Comparing methods with experiment: entropy at 300 K

rock-salt PbTe (Fm-3m): calculated: GGA-PBEsol 109 J/(K mol PbTe); GGA-PBE 112.9 J/(K mol PbTe); PET-OMAD-S (machine-learned potential) 111 J/(K mol PbTe); LDA 106.6 J/(K mol PbTe) | lab: 110 J/(mol K) (standard entropy, 298 K); 110.04 J/(mol K) (standard entropy); 110.5 J/(mol K) (standard entropy, 298 K); 26.26 cal/(mol K) (standard entropy, altaite, 298.15 K)
B2 MgLa (Pm-3m): calculated: GGA-PBEsol 82.54 J/(K mol MgLa) | lab: 22.35 cal/(mol K) (standard entropy, 298 K)
Bi4Se3 (R-3m): calculated: GGA-PBEsol 343.4 J/(K mol Bi4Se3) | lab: 391 J/(mol K) (standard entropy, powder, 298 K, EMF of concentration cells)
MoAlB MAB phase: calculated: PET-OMAD-S (machine-learned potential) 52.02 J/(K mol MoAlB); GGA-PBEsol 51.63 J/(K mol MoAlB) | lab: 53.31 J/(mol K) (standard entropy, layered orthorhombic MoAlB, ceramic, 298 K, relaxation calorimetry)
antifluorite Mg2Pb: calculated: GGA-PBEsol 114.2 J/(K mol Mg2Pb); PET-OMAD-S (machine-learned potential) 114.8 J/(K mol Mg2Pb) | lab: 119.3 J/(mol K) (standard entropy, 298 K); 28.5 cal/(mol K) (standard entropy, 298 K); 119.2 J/(mol K) (standard entropy, cubic, 298 K)
alpha-CsCl (Pm-3m): calculated: GGA-PBEsol 102 J/(K mol CsCl); LDA 95.9 J/(K mol CsCl); PET-OMAD-S (machine-learned potential) 102.8 J/(K mol CsCl) | lab: 101 J/(mol K) (standard entropy, 298.15 K, evaluated compilation); 101.17 J/(mol K) (standard entropy, 298 K); 101 J/(mol K) (standard entropy, 298 K)
LiNbO3-type LiTaO3: calculated: GGA-PBEsol 91.8 J/(K mol LiTaO3); PET-OMAD-S (machine-learned potential) 92.3 J/(K mol LiTaO3) | lab: 90 J/(mol K) (standard entropy, hexagonal, 298 K)
α-quartz SiO2 (P3221): calculated: PET-OMAD-S (machine-learned potential) 44.46 J/(K mol SiO2); GGA-PBEsol 44.1 J/(K mol SiO2); r²SCAN 41.64 J/(K mol SiO2) | lab: 41.8 J/(mol K) (standard entropy, quartz, 298 K, third-law calorimetry); 41.84 J/(mol K) (standard entropy, alpha, 298 K); 41.5 J/(mol K) (standard entropy, α-quartz, 298.15 K); 41.8 J/(mol K) (standard entropy, low quartz (α), 298 K)